| Formula | Symmetry | Case | expt. | Method | Remark | Result |
|---|---|---|---|---|---|---|
| monoclinic Zn₂Cu₄Ca₃ | C2/m, No. 12 | - | - | r2SCAN | - | C11 81.2 GPa; C12 34.4 GPa; C13 33.2 GPa; C22 108 GPa; C23 57.3 GPa; C33 93.7 GPa |
| amorphous Al78Si17Sr5 oxide | - | - | - | r²SCAN+rVV10 | a learned potential made the glass | electronic dielectric constant 2.68; static dielectric constant ε0 7.55 |
| triclinic TiHfLa₃LiO₉ (11̄3) | P1̄, No. 2 | - | - | r2SCAN | - | E_surf 1.18 J/m^2 |
| ZrFeRu2B4 | P-6m2 | - | - | r2SCAN | the magnetic order is undecided | maximum local magnetic moment 3.43 μ_B; magnetisation μ0M 0.64 T; unsigned degree of spin polarisation at EF 13 %; FM stabilisation energy against the most favourable competing order 0.0 meV per magnetic atom |
| ZrO2 | P42/nmc | interstitial Cu | - | r²SCAN with HSE06 band edges | further charges may be stable | zero-phonon line (ZPL) for electron capture at q = +2 3.47 eV; relaxation energy E_rel (electron capture, initial charge +2) 1.33 eV; mean phonon energy ħω for electron capture at q = +2 51 meV; Huang–Rhys factor S (lower bound, electron capture, q = +2) 26.3; classical electron capture barrier for charge state +2 0.86 eV |
| Au₃In/AlN(101̄0) | - | - | - | r2SCAN | - | specific interface energy γi 1.67 J/m^2 |
| VCo4Pt | P6/mmm | - | - | r2SCAN | - | optical dielectric constant (real part, 633 nm) -0.36; imaginary part of the dielectric function at 633 nm 30 |
| triclinic C₁₈H₁₄CuN₈O₈S₂ | P1̄, No. 2 | - | - | r²SCAN+rVV10 | - | magnetisation μ0M 0.023 T |
| Al2NiAg3 | C2/m | - | - | HSE06 | doubtful: it relaxed to a cell whose proportions differ from the given one's by over 8% | E_f -0.09 eV atom⁻¹ |
| GaAsSb (Sb fraction 0.9375)/AlAs heterostructure, pseudomorphic on In₀.₄₇₅Al₀.₅₂₅As(110) | - | - | - | HSE06 with spin–orbit coupling | - | electron barrier from the first layer into the second layer 0.0770 eV; hole barrier from the first layer into the second layer 1.36 eV; calculated Eg(first layer) 0.386 eV; calculated Eg(second layer) 1.82 eV |
| orthorhombic LaSO | Cmce, No. 64 | -2.4% equibiaxial strain in (010) | unstrained LaSO (Cmce): volume 19.43 Å³/atom (diffraction) | PBEsol+D3(BJ) | - | V/N 18.0 Å³/atom |
| tetragonal Mo₂CaBaO₈ | I4̄, No. 82 | - | - | PBEsol | - | bulk elastic modulus 70 GPa |
| Ba6N3I2Cl | P-3m1 | - | - | r²SCAN with spin–orbit coupling | - | hole-band spin splitting 0.00 meV; valence-band spin-splitting coefficient α 0.00 eV Å; spin splitting of the conduction band 0.00 meV; CB spin-splitting coefficient α 0.00 eV Å |
| Li3NbO4 | I-43m | F on O's site, site 24g at 0.12 0.12 0.64, in the growth that favours it most | - | r²SCAN with HSE06 band edges | - | formation energy at the VBM for charge state +1 -3.01 eV; formation energy at the VBM for charge state 0 1.46 eV; formation energy at the VBM for charge state -1 6.25 eV |
| Ga4P3As | R-3m | - | - | SCAN+rVV10 | - | V/N 17.2 Å³/atom |
| triclinic Na₇EuBe₈SiO₃₂As₇ (101) | P1, No. 1 | - | - | r2SCAN | - | E_surf 0.73 J/m^2 |